DFT results

r²SCAN+rVV10 run on Tl4Y3BiS8 [R-3m] finished: minimum yttrium–sulfur bond distance d_min = 2.75 Å, minimum bismuth–sulfur bond distance d_min = 2.81 Å, minimum thallium–sulfur bond distance d_min = 3.17 Å
r²SCAN run on La2Pd3CuZn4 [P-4m2] finished: reflectance (λ = 450 nm) = 49 %, reflectance (λ = 550 nm) = 60 %, reflectance (λ = 633 nm) = 62 %, reflectance (λ = 650 nm) = 63 %
r²SCAN+rVV10 run on Mn2CrTe6 [P-31m] finished: average net Bader charge per Mn atom = 0.84 e, average net Bader charge per Cr atom = 0.96 e, average net Bader charge per Te atom = -0.44 e
PBEsol+DMFT at 600 K with a fixed double counting, paramagnetic run on Ti2V [P-3m1] finished: DMFT-calculated electronic gap of the paramagnet = 0.0 eV, DMFT mass enhancement = 1.61, electronic specific heat coefficient γ per formula unit from dynamical mean-field theory = 28.5 mJ/(mol K²), max. local √⟨m_z²⟩ (DMFT) = 2.19 μ_B, DMFT long-time local moment along one axis in the paramagnetic state, maximum over sites = 1.06 μ_B
LDA run on ZnGeSe3 [R-3] (remark: doubtful: it relaxed to a cell whose proportions differ from the given one's by over 8%) finished: lowest optical-branch frequency at the BZ center (negative for an imaginary mode) = 54.00 cm⁻¹
r²SCAN run on Sc8C4S2TeSe [Imm2] finished: electronic DOS in a window of about ±0.4 eV centered on the Fermi energy = 0.130 states/eV per atom, Sc4C2SSe–Sc4C2STe mixing energy (P-6m2 endmembers as reference) = 13.06 meV/atom
r²SCAN run on Ni2RhPd [I4/mmm] finished: formation energy per atom = 0.05 eV per atom
r²SCAN run on Ca4VO5 [C2/m] finished: mean atomic volume = 12.8 A^3/atom
r²SCAN run on YZrW4 [F-43m] finished: Y-site V_zz = 0.00 ×10²¹ V/m², Zr-site V_zz = 0.00 ×10²¹ V/m², W-site V_zz = -15.3 ×10²¹ V/m², EFG asymmetry (W) = 0.00
r²SCAN+rVV10 run on Pt(NH3)2(OH)Cl·H2O [P2_1/c] finished: hole effective mass at 19° from the normal to the ab plane = 29 mₑ, m_h* (∥ b) = 42 mₑ
r²SCAN+rVV10 run on ClF3 [Pnma] finished: energy separation between the two highest valence bands = 0.00 eV
PBEsol run on CoAg3Cu2 [C2/m], (100) surface, 4.1 Å film finished: avg. NN distance r_NN = 2.544 Å, height difference between the highest and lowest nuclei in the film = 3.024 Å, minimum nearest-neighbour distance = 2.438 Å
HSE06 run on MgWRh2 [P4/mmm], +3% biaxial strain in the (100) plane finished: electronic DOS in a window of about ±0.2 eV centered on the Fermi energy = 0.492 states/eV per atom, mean in-plane normal stress in the tension-positive convention = 10.32 GPa
HSE06 + spin-orbit coupling run on CaCuSb [P6_3/mmc] finished: intrinsic S at room temperature (DOS scattering model) = 184 uV/K, intrinsic S at T = 600 K (DOS scattering model) = 106 uV/K, intrinsic S at T = 900 K (DOS scattering model) = 78 uV/K
r²SCAN run on Mg2MnGaN4 [Pmn2_1] finished: Mg-site V_zz = -1.06 ×10²¹ V/m², EFG asymmetry (Mg) = 0.48, modulus of the magnesium nuclear quadrupole coupling e²Qq/h = 5.10 MHz, Mg NQR frequency ν_NQR (highest line) = 1.47 MHz, Mn-site V_zz = 3.37 ×10²¹ V/m², EFG asymmetry (Mn) = 0.04
r²SCAN run on HfGeO4 (hafnium germanate) [I4_1/amd] finished: strongest IR peak position = 717 cm⁻¹, intensity of the strongest IR band = 1991 km/mol, sum of IR intensities = 5045 km/mol, highest infrared-active longitudinal optical mode frequency = 905 cm⁻¹
r²SCAN run on NaAg3F4 [Pmmn] finished: convex hull distance ΔE_hull = 79 meV/atom, cohesive energy = 3.18 eV per atom, volumetric mass density = 5.47 g/cm³
r²SCAN run on double perovskite strontium yttrium ruthenate finished: largest spin magnetic moment in an atom-centered sphere = 1.60 μ_B, average spin splitting in the highest 1 eV of occupied states = 0.014 eV, splitting between spin-up and spin-down bands averaged over the bottom 1 eV of empty states = 0.008 eV, altermagnetic stabilisation energy, min E_other − min E_AM = 0.5 meV per magnetic atom [experimental value: ordered moment 1.96 μB (powder, for Ru, neutron diffraction)]
r²SCAN run on Ni3Pt [I4/mmm] finished: zero-point lattice expansion ΔV/V = 0.46 % of volume, average atomic volume at room temperature = 12.00 A^3/atom, crystal density (300 K) = 12.84 g/cm³, static bulk modulus B_0 = 224 GPa, bulk modulus at 0 K = 219 GPa, bulk modulus at room temperature = 213 GPa
r²SCAN run on Ba3BiO [Pm-3m] finished: rms Fermi velocity √⟨v_F²⟩ = 0.50 ×10⁶ m/s, ħω_ln = 9.6 meV, λ-weighted rms phonon frequency √⟨ω²⟩ = 13 meV, λ⟨ω²⟩ = 69 meV², phonon energy at which the cumulative electron-phonon coupling λ(ω) reaches half its total = 8.8 meV, maximum phonon energy = 35 meV
r²SCAN+rVV10 run on Y8Ga3Te4S [R-3m] finished: unscreened Drude plasma energy = 2.00 eV, lowest of the three principal unscreened plasma energies = 1.78 eV, energy of the lowest-lying plasmon = 15.28 eV, solar absorptivity of the opaque material = 58 %, T_vis of a 10 nm film = 47 %, width of the hyperbolic region = 0.00 eV
r²SCAN+U run on Ba3Mo2O7(100) surface [I4/mmm], outermost layer Ba3Mo2O7, subsurface Ba3Mo2O7, from the bulk band edges finished: E_vac − E_CBM = 2.11 eV
r²SCAN + spin-orbit coupling run on ZnGa2SiAs4 [I-42m], positive charge carriers (holes) finished: maximum power factor divided by relaxation time at room temperature = 9.0 ×10¹⁰ W/(m K² s), maximum power factor divided by relaxation time at 600 K = 32 ×10¹⁰ W/(m K² s), maximum power factor divided by relaxation time at 900 K = 62 ×10¹⁰ W/(m K² s)
r²SCAN+rVV10 run on Sn3Bi12S19Cl2 [Cm], two solute atoms near each other finished: calculated width of the largest electronic gap close to E_F = 0.727 eV, calculated energy gap between occupied and unoccupied states = 0.000 eV
HSE06 run on monoclinic zirconia [P2_1/c], F–H defect pair (F_i–H_i) (remark: F_i–H_i can rearrange into a lower defect; shallow levels aren't counted) finished: most positive stable charge state = 1 e, lowest stable charge state = -2 e
r²SCAN run on TiPd3 [P6_3/mmc] finished: mean atomic volume = 14.8 A^3/atom [experimental value: TiPd3 (Pm-3m): volume 13.94 Å³/atom (diffraction)]
r²SCAN+rVV10 run on Zr4O(11-26) surface [R-3] finished: surface energy = 2.01 J m-2
r²SCAN run on Ti2Si2MoC5 [P3m1], P3m1 order with 0% unlike pairs finished: lattice constant a = 3.189 Å, unit-cell parameter c = 13.60 Å, volumetric mass density = 4.270 g/cm³, avg. NN distance r_NN = 1.944 Å
r²SCAN shifted to the HSE06 gap run on Na6RuF12 [P-1] finished: principal refractive index at 589 nm (44° from a) = 1.52, index of refraction at 589 nm along a principal axis tilted 47° from b = 1.54, index of refraction at 589 nm along a principal axis tilted 45° from b = 2.10
r²SCAN run on NiCr2Te4 [Fd-3m] finished: Ni-site V_zz = 0.00 ×10²¹ V/m², Cr-site V_zz = 0.09 ×10²¹ V/m², EFG asymmetry (Cr) = 0.00, modulus of the chromium nuclear quadrupole coupling e²Qq/h = 0.314 MHz, Cr NQR frequency ν_NQR (highest line) = 0.157 MHz
r²SCAN+rVV10 with HSE06 band edges run on Sr2TbAlSe5 [Cmc2_1], La atom occupying a Sr lattice site (La_Sr), Wyck. 4a, frac. coords. 0 0.12 0, most defect-favoring growth limit (remark: further charges may be stable) finished: formation energy ΔE_f with the Fermi level at the center of the bandgap = -0.50 eV
r²SCAN+rVV10 run on Mo0.25W0.75Se2/WSi2N4 vdW heterojunction finished: interfacial binding energy (E_b) = 19.3 meV/Å^2, interlayer distance = 3.41 Å, interface dipole potential step = 0.134 eV